BaNiS2 in P4/nmm was studied in GGA-PBE, where its net magnetic moment μ equals 0.0 Bohr magnetons per atom. BaSb2Te2S2 in Pnma was studied in r²SCANh, where its net magnetic moment μ equals 0.0 Bohr magnetons per atom. BaHgSiTe4 in I222 was studied in r2SCAN meta-GGA, where its net magnetic moment μ equals 0.0 Bohr magnetons per atom. Nb3TeI7 in P63mc was studied in r²SCAN+rVV10, where its net magnetic moment μ equals 0.0 Bohr magnetons per atom. Ti5ZnGa2 in I4/mcm was studied in r2SCAN meta-GGA, where its net magnetic moment μ equals 0.0 Bohr magnetons per atom. ScNi2CuAu2 in Cm was studied in r2SCAN meta-GGA, where its net magnetic moment μ equals 0.0 Bohr magnetons per atom. CsAlTiS4 in I-4 was studied in r²SCANh, where its net magnetic moment μ equals 0.0 Bohr magnetons per atom. HoCo2Ge2 in I4/mmm was studied in GGA-PBE (remark: 4f moments left out), where its net magnetic moment μ equals 0.0 Bohr magnetons per atom. When it is measured, the saturation moment per atom is 1.78 μB (in a saturating field, along c, 1.85 K, SQUID magnetization isotherm up to 70 kOe). Within r2SCAN meta-GGA, Ti3O4 in I4/mmm is found to have a net magnetic moment μ of 0.0 Bohr magnetons per atom. PbNbO3 in Pm-3m was studied in r2SCAN meta-GGA, where its net magnetic moment μ equals 0.0 Bohr magnetons per atom. MgV2Te3 in Cmc21 was studied in r²SCAN+rVV10, where its net magnetic moment μ equals 0.0 Bohr magnetons per atom. Within GGA-PBE, ZnSb2O6 in P42/mnm is found to have a net magnetic moment μ of 0.0 Bohr magnetons per atom. Ni2ZrTe3 in P21/m was studied in r²SCAN+rVV10 (remark: the magnetic order is undecided), where its net magnetic moment μ equals 0.1 Bohr magnetons per atom. Within r2SCAN meta-GGA, LaIrS6 in R-3 is found to have a net magnetic moment μ of 0.0 Bohr magnetons per atom. KPt2Ga3 in R-3m was studied in HSE06+D3, where its net magnetic moment μ equals 0.0 Bohr magnetons per atom. Within r2SCAN meta-GGA, LiGaGe in F-43m is found to have a net magnetic moment μ of 0.0 Bohr magnetons per atom. CsAuCl3 in I4/mcm was studied in rev-vdW-DF2, where its net magnetic moment μ equals 0.0 Bohr magnetons per atom. Within r²SCAN+U, Na3Fe2O5 in P1 is found to have a net magnetic moment μ of 0.0 Bohr magnetons per atom. CsHfF5 in P4/m was studied in r²SCAN+rVV10, where its net magnetic moment μ equals 0.0 Bohr magnetons per atom. Within r2SCAN meta-GGA, Ag7O4 in R-3m is found to have a net magnetic moment μ of 0.0 Bohr magnetons per atom. Within r²SCAN+rVV10, Li2PtAu in I4/mmm is found to have a net magnetic moment μ of 0.0 Bohr magnetons per atom. Within r²SCAN+rVV10, LaBSe3 in Pna21 is found to have a net magnetic moment μ of 0.0 Bohr magnetons per atom. Within r2SCAN meta-GGA, Li3Au3GeSb2 in Imm2 is found to have a net magnetic moment μ of 0.0 Bohr magnetons per atom. Zr3OsPt2Sn3 in P-62m was studied in GGA-PBE, where its net magnetic moment μ equals 0.0 Bohr magnetons per atom.